We ran DFT (r2SCAN) on a neutral missing S atom in BaErCuS<sub>3</sub> (Cmcm) (Wyckoff position 4c at (0, 0.94, 0.25), S-rich limit) and found that its unrelaxed formation energy is 4.62 eV and its change of net moment without 4f moments is 0.0 μB. When Ba2IrZn (R3m) is calculated with r²SCAN+rVV10, the field gradient Vzz (Zn) is 9.51 ×10²¹ V/m², the field gradient's asymmetry (Zn) is 0.00, the quadrupole coupling size (Zn) is 28.1 MHz and the highest NQR line (Zn) is 8.42 MHz. We ran DFT (r2SCAN) on Zr3Fe8Ga (P3m1) and found that its log moment slope with log volume is 1.12 and its hydrostatic bulk modulus is 134 GPa. When mobile holes (h⁺) in Ca<sub>3</sub>Ga<sub>4</sub>O<sub>9</sub> (Cmm2) is calculated with HSE06 with spin–orbit coupling (remark: The holes are so heavy that they may hop rather than move in bands, which the calculation assumes), the Seebeck coefficient at 900 K (doping 1e+18 per cm³) is 775 μV/K, the Seebeck coefficient at 900 K (doping 1e+19 per cm³) is 577 μV/K, the Seebeck coefficient at 900 K (doping 1e+20 per cm³) is 379 μV/K and the Seebeck coefficient at 900 K (doping 1e+21 per cm³) is 187 μV/K. When Ta<sub>3</sub>CAs (Cmcm) is calculated with DFT (r2SCAN), the absorption of a small sphere in water (400 to 700 nm) is 14 μm²/μm³ and the absorption of a small sphere in water (700 to 1350 nm) is 4.7 μm²/μm³. When K<sub>2</sub>LiTiCl<sub>6</sub> (P-3m1) is calculated with hybrid DFT (HSE06), the formation energy is -2.01 eV/atom. Measurements on Y2Ti2O7 (Fd-3m) find a C11 of 329.5 GPa (single crystal, resonant ultrasound spectroscopy). When pyrochlore yttrium dititanate is calculated with BEEF-vdW, the isotropic shear modulus is 98.7 GPa, the isotropic Young's modulus is 250 GPa, the isotropic Poisson's ratio is 0.269, the elastic constant C11 is 327 GPa, the elastic constant C12 is 107 GPa and the elastic constant C13 is 107 GPa. We ran DFT (PBEsol) on CaScCuS<sub>3</sub> (Cmcm) and found that its formation energy is -1.65 eV/atom. When LiBiP2O7 (P21) is calculated with hybrid DFT (HSE06), the calculated least direct gap is 5.90 eV, the calculated band gap with spin-orbit coupling is 4.80 eV and the calculated least direct gap with spin-orbit coupling is 4.90 eV. We ran DFT (r2SCAN) on ordered HgS₀.₂₅Se₀.₂₅Te₀.₅ (I4̄2m) (-1.2% uniaxial strain along [110]) and found that its lowest optical phonon at the zone centre (negative if imaginary) is 11.14 cm⁻¹. When La3Pt8Ag (R3m) is calculated with DFT (r2SCAN), the permittivity at 633 nm (ε1) is 0.98 and the permittivity at 633 nm (ε2) is 21. We ran DFT (r2SCAN) on V8Os (I4/mmm) and found that its interband ε2 (3 eV) is 26 and its interband ε2 (5 eV) is 9.8.